## CaPdRhGeP in C2
DFT (r2SCAN) results
volume: 17.2 Å³/atom

## indium sulfide In3S4 in Fd-3m
r²SCAN+rVV10 results
volume: 23.8 Å³/atom
experimental value: volume 22.02 Å³/atom (diffraction)

## LuBiC3N6 in R3
DFT (r2SCAN) results
volume: 16.3 Å³/atom

## Nb2CoCu intermetallic in I4/mmm, uniaxially strained by +3% along [110]
DFT-PBEsol results
volume: 14.3 Å³/atom

## TiSi4C5 in I-4m2
DFT-PBEsol results
volume: 10.9 Å³/atom

## Na2SrCoV2O8 in P2_1/c
r²SCAN+U results
volume: 12.7 Å³/atom
experimental value: volume 12.87 Å³/atom (293 K, diffraction)

## strontium palladium antimonide SrPd4Sb2 in P4_2/mnm
DFT (r2SCAN) results
volume: 20.2 Å³/atom

## lead cadmium tin selenide PbCdSn2Se4 in C2/m
PET-MAD-S 1.6 (machine-learned potential) results
volume: 26.9 Å³/atom

## TiRhCu2 in I4/mmm
DFT-PBEsol results
volume: 12.8 Å³/atom

## K2RuO4 in Pnma
DFT (r2SCAN) results
volume: 17.9 Å³/atom

## Ta7C6Bi2 in P-3m1
DFT (r2SCAN) results
volume: 14.2 Å³/atom

## neodymium molybdenum oxide Nd2Mo3O12 in C2/c
DFT (r2SCAN) results
volume: 14.6 Å³/atom

## neodymium dysprosium sulfide NdDyS3 in Pnma
DFT (r2SCAN) results
volume: 22.7 Å³/atom

## barium scandium protactinium sulfide Ba2ScPaS6 in P2_1/c
r²SCAN+rVV10 results
volume: 26.1 Å³/atom

## Hg3(BH4)2Te2 in I2_13
r²SCAN+rVV10 results
volume: 15.6 Å³/atom

## Y5Co2Ga in I4/mcm
DFT (r2SCAN) results
volume: 24.1 Å³/atom

## Mg2ScZn intermetallic in I4/mmm
DFT (r2SCAN) results
volume: 20.2 Å³/atom

## potassium palladium selenide K2Pd3Se4 in Fddd
r²SCAN+rVV10 results
volume: 24.8 Å³/atom

## rubidium beryllium indium bromide RbBeInBr4 in P2_1/m
r²SCAN+rVV10 results
volume: 31.0 Å³/atom

## SnGeS3 in P21/c
HSE06+D3 results
volume: 23.2 Å³/atom
experimental value: volume 24.47 Å³/atom (diffraction)

## C14H16Cu2N8S4 in P-1, under 0.5 GPa
r²SCAN+rVV10 results
volume: 10.3 Å³/atom
experimental value: C14H16Cu2N8S4 (P-1) at ambient pressure: volume 11.05 Å³/atom (100 K, diffraction)

## Sc2AuGa3 intermetallic in P3m1
DFT (r2SCAN) results
volume: 18.3 Å³/atom

## NbW in Amm2
DFT (r2SCAN) results
volume: 16.8 Å³/atom

## Ni5ZnAl2 intermetallic in Cmmm
DFT (r2SCAN) results
volume: 11.3 Å³/atom

## CdPdF4 in I4/mcm
DFT (r2SCAN) results
volume: 13.1 Å³/atom

## BN0.964Sb0.036 in P2_1/m, random solid solution
r²SCAN+rVV10 results
remark: The cell didn't keep the structure that is given, since its atoms moved up to 2.7 Å from their sites and it was strained by 63%, so its values are those of a distorted form
volume: 10.1 Å³/atom

## PuRu2SiC in Cmcm
DFT (r2SCAN) results
volume: 15.2 Å³/atom

## MnMo5 intermetallic in Cmmm
DFT-PBEsol results
remark: not the ground state
volume: 14.6 Å³/atom

## AuAl intermetallic in Pnma
DFT (r2SCAN) results
volume: 17.3 Å³/atom

## MgGeO3 in R32
r²SCAN+D3(BJ)-ATM results
volume: 9.5 Å³/atom
experimental value: MgGeO3 (C2/c): volume 10.88 Å³/atom (293 K, diffraction)

## potassium lanthanum oxide K3La2O4 in P-3m1
DFT (r2SCAN) results
volume: 22.2 Å³/atom

## CoZn intermetallic in Pmma
DFT (r2SCAN) results
volume: 12.0 Å³/atom